When the (1 1 0) face of N₃O₂Zr₈ in C2/m, #12 (film thickness 5.5 Å) is calculated with DFT (PBEsol), the vacuum work function is 3.25 eV.

We ran r²SCAN+U on F₅MnV in C2/c, #15 and found that its specific heat at constant volume at 298 K is 0.729 J g⁻¹ K⁻¹.

When Cu₄GaSi₃Th₂ in P-4m2, #115 is calculated with r2SCAN meta-GGA, the Th 6d PDOS at EF (states/eV/Th atom) is 0.35, the Th 5f PDOS at EF (states/eV/Th atom) is 0.18, the Cu 3d PDOS at EF (states/eV/Cu atom) is 0.092, the Ga 4s PDOS at EF (states/eV/Ga atom) is 0.074, the Ga 4p PDOS at EF (states/eV/Ga atom) is 0.20 and the Si 3p PDOS at EF (states/eV/Si atom) is 0.21.

We ran r²SCAN+rVV10 on C₁₂H₁₁NO₃S₂ in P-1, #2 and found that its C–H nearest-neighbor distance is 1.08 angstrom, its C–O nearest-neighbor distance is 1.22 angstrom, its C–N nearest-neighbor distance is 1.34 angstrom, its C–C nearest-neighbor distance is 1.37 angstrom and its C–S nearest-neighbor distance is 1.73 angstrom.

We ran DFT (PBEsol) on a film, in (100) orientation, of HfMgSc (approximately 8 Å thick, with In on the outermost Mg sites) and found that its vacuum work function is 3.45 eV.

When Bi₂Br₂Cd₃ in P-1, #2 is calculated with r²SCAN+rVV10, the mean Cd Bader volume is 23.2 Å³, the mean Bi Bader volume is 38.4 Å³ and the mean Br Bader volume is 36.9 Å³.

We ran r²SCAN+rVV10 on Te₂TiV in P6₃/mmc, #194 and found that its mean atomic volume is 22.4 A^3/atom.

We ran r2SCAN meta-GGA on the (0 0 1) face of BaO₁₄P₄Rh₂ in P-1, #2 (outermost layer O, subsurface O, from the bulk band edges) and found that its surface IP is 8.16 eV.

We ran r²SCAN+U on Ba₂CuF₁₄MgSb₂ in P-1, #2 and found that its mean atomic volume is 15.2 A^3/atom.

We ran DFT-LDA on NbSnPtS6 in P3m1 (at 2 GPa) and found that its mean atomic volume is 18.2 A^3/atom.

When lawrencite (Cl₂Fe) is calculated with DFT (PBE), the magnetic moment is 1.33 Bohr magnetons per atom. Measurements on Cl2Fe (R-3m) find a saturation moment per atom of 1.467 μB (single crystal, in a saturating field, 4.2 K, saturation magnetisation above the metamagnetic transition).

We ran r2SCAN meta-GGA on IrLaSi in P2₁/c, #14 and found that its electronic DOS at the Fermi energy is 0.35 per eV per atom.

When the (001) surface of Fe2Co4GaSi in P4/mmm is calculated with r2SCAN meta-GGA, the vacuum work function is 4.15 eV.

We ran r²SCAN+rVV10 on Cl₂IU in Cmcm, #63 and found that its magnitude of the U spin magnetic moment with spin-orbit coupling is 2.64 Bohr magnetons and its total spin moment M_spin with spin–orbit coupling (SOC) is 2.90 μB per formula unit.

We ran r2SCAN meta-GGA on BaSbTe₄Zn in Pccm, #49 and found that its formation enthalpy is -0.78 eV atom⁻¹.

When wurtzite-stannite Cu₂S₄SnZn is calculated with r2SCAN meta-GGA, the formation enthalpy is -0.57 eV atom⁻¹. In experiments on Cu2S4SnZn (I-4), the formation enthalpy is -468 kJ/mol (at 298 K, by reaction calorimetry from simple sulphides).

When the V(P) defect in BBa₃O₃P in P6₃/mmc, #194 is calculated with r²SCAN with HSE06 band edges (remark: further charges may be stable), the zero-phonon line energy E_ZPL for capture of an electron by the defect with charge +2 is 1.38 eV, the E_rel (e⁻ capture at q = +2) is 0.46 eV, the mean phonon energy Eph for capture of an electron by the +2 charge state is 32 meV, the lower bound on the Huang–Rhys factor S for electron capture in charge state +2 is 14.3, the classical activation energy for non-radiative electron capture by a centre of charge +2 is 0.46 eV and the vertical emission energy for radiative electron capture by the +2 state is 0.92 eV.

When B substituting for Al (site 1 of 5) in InGa2Al5As8 in Cm (1 in 10) is calculated with GW (G0W0@r²SCAN), the computed largest gap near EF is 1.395 eV and the computed highest occupied to lowest unoccupied eigenvalue gap is 1.395 eV.

When the (001) surface of Y4Ni3Cu in Pmm2 (ending in Y over Ni, Ni, Y and Y) is calculated with r2SCAN meta-GGA, the vacuum work function is 2.78 eV.

We ran r2SCAN meta-GGA on Fe₂Ni₂Pd₂Pt in C2/m, #12 and found that its saturation magnetisation μ_0M_s is 1.14 T and its P(EF) is -66 %.

When Al₂O₃ in P6₁, #169 is calculated with r2SCAN meta-GGA, the magnetic moment is 0.00 Bohr magnetons per atom.

When C₃N₆Y₂ in C2/m, #12 is calculated with HSE06 hybrid DFT, the computed electronic band gap is 3.59 eV.

When CaZn3Si2 in C2/m is calculated with r2SCAN meta-GGA, the Im ε_inter at ħω = 0.5 eV is 35, the Im ε_inter at ħω = 0.75 eV is 30, the Im ε_inter at ħω = 1 eV is 23, the Im ε_inter at ħω = 1.25 eV is 24, the Im ε_inter at ħω = 1.5 eV is 23 and the Im ε_inter at ħω = 2 eV is 26.

When Cd2SnO4 in Pbam is calculated with r2SCAN meta-GGA, the crystal density is 7.62 g/cc, the formation energy with respect to competing phases is -16 meV atom⁻¹ and the atomisation energy per atom is 3.94 eV atom⁻¹.